First-principles data

When BiUO4 (R-3m) is calculated with r2SCAN+rVV10, the E_form is -2.67 eV per atom. Measurements on BaO (Fm-3m) find a formation enthalpy of -548 kJ/mol (quoted experimental value). We ran r2SCAN on rhombohedral BaO (R3m, rhombohedral) and found that its E_form is -2.73 eV per atom. We ran r2SCAN on monoclinic MnAlO(PO4) (C2/m, monoclinic) and found that its E_form is -2.62 eV per atom. When hcp Tc is calculated with r2SCAN, the E_form is 0.00 eV per atom. We ran PBEsol on tetragonal NaMgAs (P4/nmm, tetragonal) and found that its E_form is -0.62 eV per atom. When BaTl6 (R-3m) is calculated with r2SCAN, the E_form is -0.17 eV per atom. We ran PBE on SrPbVI6 (R3) and found that its E_form is -0.94 eV per atom. When CaLaMg2 (P4/mmm) is calculated with r2SCAN, the E_form is -0.09 eV per atom.